Calculated properties

Task: estimate the DFT-HSE06 result for thortveitite (scandium disilicate).
Answer: average volume per atom 11.5 Å³/atom
As measured, it has a volume of 11.47 Å³/atom (diffraction).

Task: estimate the DFT-r2SCAN result for Ir1 Si1 Y1 [Pnma].
Answer: percentage lattice strain Δa/a at 1% volume dilatation 0.31, percentage b-axis strain at 1% volumetric strain 0.28 and Δc/c (%) per 1% ΔV/V 0.40

Q: What does DFT-PBEsol give for Al2 Ta3 Zr1 [Fmm2]?
A: The average volume per atom is 17.6 Å³/atom.

Q: What does DFT-r2SCAN give for As3 Na1 O12 Ti2 [R3̄c]?
A: The average Bader volume of Na is 9.2 Å3, the average Bader volume of Ti is 6.8 Å3, the average Bader volume of As is 7.8 Å3 and the average Bader volume of O is 16.7 Å3.